Task: estimate the PBEsol result for Na2HPS4 [P1].
Answer: theoretical density 1.928 g cm⁻³, mean NN distance 2.046 Å, a-axis length 5.767 Å, cell length b 6.097 Å, c-axis lattice parameter 6.457 Å and mean distance d$_{avg}$ of the 4 nearest atoms from the Na site 2.863 Å

Task: estimate the r2SCAN result for Ba6Y2W3O18 [R-3m].
Answer: barium 5p occupation number per atom 5.9, normalized first moment of the occupied Ba 5p projected density of states about the VBM -10.68 eV, yttrium 4d occupation number per atom 1.3, normalized first moment of the occupied Y 4d projected density of states about the VBM -2.49 eV, tungsten 5d occupation number per atom 3.1 and normalized first moment of the occupied W 5d projected density of states about the VBM -3.96 eV

Q: What does r²SCAN+rVV10 shifted to the HSE06 gap give for C$_{16}$H$_{12}$BrN$_3$S [P$\bar{1}$]?
A: The n (λ = 589 nm, E at 20° to c) is 2.65, the n (λ = 589 nm, E at 3° to a) is 1.55 and the real part of the refractive index at 589 nm with the electric field 28° off the b axis is 2.27.

Q: What does LDA give for a nanosheet of ordered SnS$_{0.5}$Se$_{0.5}$ [Pmc2$_1$] (N = 3 layers)?
A: The energy of cleavage is 0.44 J/m^2.

Task: estimate the r2SCAN result for Sc$_8$FeRuCo$_2$ [P2$_1$2$_1$2] (superlattice period 2 + 2).
Answer: average distance from Fe to its 10 nearest neighbors 2.727 Å

Task: estimate the LC-ωPBE result for zirconium molybdate [C2/c] (ε = -2.25% along [001], all other strain components zero).
Answer: theoretical lowest direct band-gap energy E$_{dir}$ 10.02 eV

Experiment gives LaGaO3 (Pnma) a band gap of 4.4 eV.
Task: estimate the mBJ result for rhombohedral lanthanum gallate.
Answer: theoretical band-gap energy 4.57 eV

Task: estimate the r²SCAN+rVV10 result for Sr5OSe4 [I4].
Answer: oxygen 2p occupation number per atom 5.4, normalized first moment of the occupied O 2p projected density of states about the VBM -1.30 eV, selenium 4p occupation number per atom 5.4 and normalized first moment of the occupied Se 4p projected density of states about the VBM -1.18 eV

Task: estimate the r²SCAN+rVV10 with HSE06 band edges result for Pm-3m BaMoO3(100) on P4/nmm LaCuOSe(102) (remark: this method failed a lab check: a barrier's change between two metals on one substrate).
Answer: electron injection barrier 1.36 eV and hole injection barrier 1.26 eV

Task: estimate the the study of adsorption in HSE06 (starting from r²SCAN's structures) result for a TaPt$_{12}$Sn$_3$(0001) slab [R$\bar{3}$m].
Answer: energy of hydrogen adsorption with the Heyd–Scuseria–Ernzerhof (HSE06) functional -0.92 eV, energy of sulfur adsorption with the Heyd–Scuseria–Ernzerhof (HSE06) functional -1.17 eV and ΔΔE_ads(H − S) from HSE06 hybrid DFT 0.26 eV

Task: estimate the PBEsol result for CaZrWO$_6$ [P312].
Answer: bulk modulus B$_0$ 107 GPa

Task: estimate the r2SCAN result for CuAu$_4$ [I4/mmm].
Answer: mean atoms-in-molecules (AIM) charge on Cu 0.39 e and mean atoms-in-molecules (AIM) charge on Au -0.10 e

Q: What does r²SCAN+U give for CuOsO3 [C2/m]?
A: The net magnetization is 0.00 Bohr magnetons per atom.

Q: What does r²SCAN+rVV10 give for HgMnSe$_2$ [R$\bar{3}$m]?
A: The mean atoms-in-molecules (AIM) charge on Hg is 0.07 e, the mean atoms-in-molecules (AIM) charge on Mn is 1.15 e and the mean atoms-in-molecules (AIM) charge on Se is -0.61 e.

Task: estimate the r2SCAN result for Ta4Nb3Re [P4/mmm].
Answer: spectral extent of optical hyperbolicity 0.00 eV and mean interband ε″ (800–2500 nm) 25

Q: What does r²SCAN with spin–orbit coupling give for hole carriers in paraelectric lithium niobate?
A: The peak thermoelectric power factor per relaxation time at 300 K is 24 ×10¹⁰ W/(m K² s), the peak thermoelectric power factor per relaxation time at 600 K is 44 ×10¹⁰ W/(m K² s) and the peak thermoelectric power factor per relaxation time at 900 K is 56 ×10¹⁰ W/(m K² s).

Task: estimate the r²SCAN+U result for KNaPuCl$_6$ [P$\bar{3}$1c].
Answer: V/N 31.8 Å³/atom

Q: What does r²SCAN+rVV10 give for glassy SnO$_2$-Ga$_2$O$_3$-Al$_2$O$_3$-ZnO (molar ratio 57.3:24.7:8.7:9.3) (remark: a learned potential made the glass)?
A: The harmonic lattice specific heat C$_V$ at 500 K is 0.527 J/g·K and the harmonic lattice specific heat C$_V$ at 600 K is 0.547 J/g·K.

Task: estimate the r2SCAN result for Mo5P4 [I4/m].
Answer: V$_{zz}$(P) -5.37 ×10²¹ V/m² and asymmetry parameter of the electric field gradient at P 0.77

Task: estimate the r2SCAN result for Fe$_6$RhPt [P4/mmm].
Answer: mean interband ε″ (800–2500 nm) 39

Task: estimate the r2SCAN result for TlPaO$_3$ [Pm$\bar{3}$m] (remark: no self-trapped carrier was found).
Answer: self-trapping energy for holes 0.00 eV

Q: What does r²SCAN with spin–orbit coupling give for TaCo$_5$ [Cmmm]?
A: The spin magnetization is 1.07 T.

Task: estimate the r²SCAN with HSE06 band edges result for Au$_5$Sn in contact with O-terminated diamond (100) (remark: this method failed its lab check).
Answer: electron injection barrier 4.41 eV and hole injection barrier 0.88 eV

Task: estimate the r²SCAN+rVV10 result for NaTiVTe4 [P1].
Answer: formation energy per atom -0.78 eV atom⁻¹

Q: What does r²SCAN+rVV10 give for PdGeS$_3$ [C2/m] (temp. 600 K)?
A: The median heat-carrier MFP is 33 nm, the median group velocity of heat-carrying phonons is 2.7 km s⁻¹ and the median phonon lifetime (heat-carrying modes) is 9.9 ps.

Q: What does r2SCAN give for Cu$_2$BeO$_2$ [I4/mmm]?
A: The net magnetization is 0.00 Bohr magnetons per atom.

Q: What does PBEsol give for Na$_2$MnSiSe$_4$ [P$\bar{4}$] (+0.5% (100) biaxial strain)?
A: The highest spin moment of any atom is 4.035 μB, the ΔE vs. the undeformed cell is 0.099 meV/atom and the average in-plane normal stress (+ tensile, − compressive) is 0.212 GPa.

Task: estimate the r2SCAN result for the As$_{N}$-Be$_{i}$ associate in gallium nitride (remark: the host may rearrange around As_N–Be_i(0)).
Answer: (+2/0) CTL above the VBM 2.43 eV

Task: estimate the PBEsol+DMFT result for TiGa$_2$ [Cmmm].
Answer: largest local d moment surviving at long times in the paramagnet 0.090 μB, max. instantaneous d moment 1.636 μB and mass enhancement m*/m 1.144

In experiments on CoPd3 (phase not stated), the ordered moment is 2 μB (for Co, neutron diffraction).
Q: What does r²SCAN+rVV10 give for L12-ordered CoPd$_3$?
A: The density of electronic states g(E) within roughly 0.2 eV on either side of the Fermi level is 1.483 states/eV per atom, the spin polarization near the Fermi level is -79.64 % and the highest spin moment of any atom is 2.246 μB.

Task: estimate the r²SCAN+rVV10 with HSE06 band edges result for trigonal SiO$_2$ (10$\bar{1}$0) on a Sr$_3$P$_2$O$_8$ (0001) substrate.
Answer: hole barrier from SiO$_2$ into Sr$_3$P$_2$O$_8$ -0.199 eV and electron barrier from Sr$_3$P$_2$O$_8$ into SiO$_2$ 0.131 eV

Task: estimate the r²SCAN+U result for Rb$_2$VF$_6$ [Immm].
Answer: saturation magnetic polarisation J$_s$ 0.075 T